{"compound": "rocksalt tantalum monocarbide", "system": "nitrogen replacing carbon, on 1 of 16 sublattice sites", "method": "PBEsol", "remark": "doubtful", "substitution energy E_sub [eV]": -1.05}
{"compound": "BaHfTe3", "space_group": "#62", "method": "HSE06", "computed direct band gap [eV]": 0.37}
{"compound": "FeAg", "space_group": "P4/mmm", "method": "PBEsol", "mean atomic volume [Å³/atom]": 14.2}
{"compound": "ordered W0.5Mo0.5Cl3", "space_group": "#15", "method": "r2SCAN+rVV10", "mean atomic volume [Å³/atom]": 21.8}
{"compound": "orthorhombic calcium dichloride", "space_group": "#58", "lab value": "band gap 10.5 eV (single crystal, XPS and quantum yield)", "method": "HSE06", "computed band gap [eV]": 6.89}
{"compound": "AuAg2Sb", "space_group": "#156", "method": "r2SCAN", "remark": "doubtful", "⟨vF⟩ [10⁵ m/s]": 11.44}
{"compound": "MgZnNBr", "space_group": "#24", "method": "r2SCAN", "computed direct band gap [eV]": 2.80}
{"compound": "KGeBrCl2", "space_group": "#62", "method": "r2SCAN", "magnetization M [μB/atom]": 0.00}
{"compound": "ThCoP", "space_group": "P-6m2", "method": "r2SCAN", "flat-surface absorptance averaged over the solar spectrum [%]": 50, "localized surface plasmon resonance quality factor −ε1/ε2 at 633 nm": 0.00, "optical reflectivity at a wavelength of 633 nm [%]": 42}
{"compound": "NdNiAl2", "space_group": "#63", "method": "r2SCAN", "mean atomic volume [Å³/atom]": 19.0}
{"compound": "Na2S2 (disodium disulfide)", "space_group": "#58", "lab value": "Na2S2 (R-3m): volume 26.23 Å³/atom (diffraction)", "method": "r2SCAN", "mean atomic volume [Å³/atom]": 23.7}
{"compound": "Li3NbO4 (trilithium niobate)", "space_group": "#5", "method": "PBE0", "computed band gap [eV]": 5.38}